DFT results

compound & space group & case & method & remark & result & observed \\
\hline
Zn$_{2}$BiI & #123 & - & r2SCAN & - & volume per atom 25.8 Å³/atom & - \\
ordered Ta$_{0.5}$Nb$_{0.5}$W$_{2}$ & #12 & - & N12 & - & electronic density of states near the Fermi level (within about 0.2 eV) 0.392 states/eV per atom & - \\
Ba$_{2}$NiAuN & #123 & - & r2SCAN & - & lightness in the CIE L*a*b* color space 70; CIELAB a* -4; b* coordinate in CIELAB colour space 16; C*$_{ab}$ 16 & - \\
Y$_{2}$Sc$_{4}$Al$_{3}$N$_{3}$ & #15 & - & r2SCAN & - & average Bader volume of Y 16.2 Å3; average Bader volume of Sc 10.6 Å3; average Bader volume of Al 27.3 Å3; average Bader volume of N 15.0 Å3 & - \\
gamma-C2S & #62 & Li on the Ca site ($\mathrm{Li_{Ca}}$), site 4a at 0 0 0 & HSE06 & further charges may be stable & ZPL energy for electron capture by the 0 charge state 5.02 eV; relaxation energy E$_{rel}$ (electron capture, initial charge 0) 1.40 eV; average phonon energy ⟨ħω⟩ for electron trapping at a defect of charge 0 70 meV; lower bound on the Huang–Rhys factor S for electron capture in charge state 0 19.9; classical barrier for nonradiative electron capture in the 0 charge state 2.35 eV; vertical emission energy for radiative electron capture by the 0 state 3.62 eV & - \\
CdZn$_{3}$W$_{4}$O$_{16}$ & #3 & +1% biaxial strain in the (100) plane & r2SCAN & - & E(ε) − E(0) 1.405 meV per atom; mean in-plane normal stress in the tension-positive convention 1.899 GPa & - \\
ordered Sr$_{0.8}$Ca$_{0.2}$O & #87 & - & r2SCAN & - & distance to the convex hull 20 meV per atom; crystal binding energy relative to isolated atoms 5.35 eV per atom; mass density 4.73 g/cm^3 & - \\
Ba$_{2}$HfF$_{8}$ & #8 & - & r2SCAN shifted to the HSE06 gap & - & absorption threshold for vertical transitions at α = 1 μm⁻¹ 8.93 eV; computed absorption edge offset above E$_{g}$ 0.17 eV; absorption threshold for vertical transitions at α = 10 μm⁻¹ 9.91 eV; 589 nm absorption coefficient due to k-conserving transitions 0.00 per μm; maximum theoretical PV efficiency for a 0.5-micrometer-thick absorber (direct absorption only) 0.0 % & - \\
Hg$_{2}$Mn$_{3}$O$_{8}$ & #12 & at 300 K & r2SCAN+U & - & 50% thermal conductivity accumulation frequency at 100 nm grain size 89 cm-1; 90% thermal conductivity accumulation frequency at 100 nm grain size 355 cm-1 & - \\
Au2O(SeO3)2 & Pba2 & holes & HSE06 + spin-orbit coupling & The holes are so heavy that they may hop rather than move in bands, which the calculation assumes & 600 K Seebeck coefficient when doped to 1e+18 carriers per cubic centimeter 812 μV K⁻¹; 600 K Seebeck coefficient when doped to 1e+19 carriers per cubic centimeter 614 μV K⁻¹; 600 K Seebeck coefficient when doped to 1e+20 carriers per cubic centimeter 415 μV K⁻¹; 600 K Seebeck coefficient when doped to 1e+21 carriers per cubic centimeter 212 μV K⁻¹ & - \\
epsilon-cobalt metal & #213 & -2.4% biaxial strain in the (001) plane & PBEsol & - & volume per atom 10.4 Å³/atom & unstrained Co (Fm-3m): volume = 11.17 Å³/atom (diffraction) \\
amorphous Al$_{2}$O$_{3}$ with a crystalline NbN metal gate & - & - & r2SCAN & a learned potential made the glass & electrode work function (WF) after interface cleavage 2.939 eV; unrelaxed work of adhesion 1.584 J m-2 & - \\
Hf$_{4}$TiS$_{6}$Se$_{4}$ & #156 & -1% uniaxial strain along [1-100] & LDA & doubtful: the gap is so narrow that the bands may be crossed or inverted & computed E$_{g}$ 0.11 eV & - \\
orthorhombic silicon(IV) selenide & #72 & - & r2SCAN+rVV10 & - & coefficient of thermal expansion (CTE) in the a direction at room temperature -12.7 ×10⁻⁶ K⁻¹; linear thermal expansion coefficient α$_{b}$ at room temperature 97.0 ×10⁻⁶ K⁻¹; linear thermal expansion coefficient along the c axis at room temperature 5.5 ×10⁻⁶ K⁻¹ & - \\
Mg$_{2}$CdSe$_{3}$ & #9 & Co on the Mg site ($\mathrm{Co_{Mg}}$), site 4a at 0 0.08 0, in the growth that favours it most & r2SCAN+rVV10 with HSE06 band edges & - & defect formation energy at the valence band maximum (q = +2) 0.16 eV; defect formation energy at the valence band maximum (q = +1) -0.11 eV; defect formation energy at the valence band maximum (q = 0) 0.23 eV; defect formation energy at the valence band maximum (q = -1) 3.03 eV & - \\
Ca$_{2}$PoTe & #123 & - & LDA & - & computed E$_{g}$ 1.10 eV & - \\
Au2InGaSe4 & I-4 & - & PBEsol & - & volume per atom 25.6 Å³/atom & - \\
K$_{3}$ZnCl$_{5}$ & #140 & - & r2SCAN+rVV10 & - & V$_{zz}$(Zn) -1.36 ×10²¹ V/m²; Zn quadrupolar asymmetry parameter η$_{Q}$ 0.00; Zn NQCC (absolute value) 4.00 MHz; max. NQR freq. (Zn) 1.20 MHz & - \\
Zr$_{4}$RhSi$_{4}$ & #12 & - & r2SCAN & - & ΔE$_{f}$ -1.04 eV per atom & - \\
C$_{4}$H$_{14}$N$_{2}$O$_{7}$S$_{2}$Zn & #2 & - & r2SCAN+rVV10 & - & elastic constant C$_{24}$ -2.1 GPa; elastic constant C$_{25}$ -1.3 GPa; elastic constant C$_{26}$ -3.2 GPa; elastic constant C$_{34}$ -1.1 GPa; elastic constant C$_{35}$ 3.3 GPa; elastic constant C$_{36}$ -2.3 GPa & - \\
(0001) MnNiP surface & #189 & Ni$_{3}$P$_{2}$ termination above Mn$_{3}$P & r2SCAN & - & work function 5.13 eV & - \\
Ba$_{3}$P$_{4}$(110) [Fdd2]/GeO$_{2}$(110) [P4$_{2}$/mnm] & - & - & r2SCAN+rVV10 & - & ideal work of separation 1.07 J m-2; smallest cross-interface atomic separation 2.58 Å; interfacial dipole -2.33 eV & - \\
Zr$_{2}$Ir$_{5}$Al & #55 & - & r2SCAN & - & absorption cross section per unit volume of a small sphere in water from 400 to 700 nm 7.7 μm²/μm³; absorption cross section per unit volume of a small sphere in water from 700 to 1350 nm 4.0 μm²/μm³ & - \\
Cu$_{2}$(SO$_{4}$)$_{3}$ & #15 & - & r2SCAN shifted to the HSE06 gap & - & refractive index n (λ → ∞) 2.59; optical permittivity ε$_{opt}$ 6.71; index of refraction at 589 nm 3.94; optical anisotropy Δn in the long-wavelength limit 0.626; optical anisotropy Δn (589 nm) 2.298; absorption threshold for vertical transitions at α = 1 μm⁻¹ 1.55 eV & - \\
gamma′-trinickel aluminide & - & -1% uniaxial strain along [001] & HSE06 & without LO-TO splitting & highest phonon wavenumber at q = 0 (without LO–TO splitting) 338 cm-1 & - \\
CoZrF6 & R-3m & - & r2SCAN+U & - & Curie–Weiss θ -5.5 K & - \\
I-42d ZnSnP2(110) on I-42d CuAlSe2(110) & - & - & HSE06 & not checked against measurements & VBO (ZnSnP$_{2}$ − CuAlSe$_{2}$) 0.27 eV; CBO (ZnSnP$_{2}$ − CuAlSe$_{2}$) -0.32 eV & - \\
Y$_{4}$CuPSe$_{2}$ & #10 & - & r2SCAN & - & V$_{zz}$(Cu) 2.04 ×10²¹ V/m²; Cu quadrupolar asymmetry parameter η$_{Q}$ 0.98; Cu NQCC (absolute value) 10.9 MHz; max. NQR freq. (Cu) 6.24 MHz; V$_{zz}$(P) -0.43 ×10²¹ V/m²; P quadrupolar asymmetry parameter η$_{Q}$ 0.53 & - \\
Sr$_{2}$Bi$_{2}$O$_{7}$ & #74 & Bi interstitial ($\mathrm{Bi_{i}}$) & r2SCAN with HSE06 band edges & further charges may be stable & transition level ε(+5/+4) measured from the VBM 0.83 eV; transition level ε(+5/+4) measured down from the CBM 0.84 eV; transition level ε(+4/+3) measured from the VBM 1.00 eV; transition level ε(+4/+3) measured down from the CBM 0.67 eV; transition level ε(+3/+2) measured from the VBM 1.20 eV; transition level ε(+3/+2) measured down from the CBM 0.47 eV & - \\
Sc$_{2}$S$_{2}$BrCl & #25 & - & r2SCAN+rVV10 & - & distance to the convex hull 1 meV per atom; crystal binding energy relative to isolated atoms 5.12 eV per atom; mass density 3.09 g/cm^3 & - \\
SrAu$_{3}$Zn$_{2}$ & #191 & - & r2SCAN & - & Fermi-level DOS including spin-orbit effects 0.40 per eV per atom & - \\
Ag$_{2}$GaAlO$_{4}$ & #164 & Ga monovacancy ($\mathrm{V_{Ga}}$) & HSE06 & - & transition level ε(−1/−2) measured from the VBM 0.73 eV; transition level ε(−1/−2) measured down from the CBM 1.69 eV; transition level ε(−2/−3) measured from the VBM 1.20 eV; transition level ε(−2/−3) measured down from the CBM 1.22 eV & - \\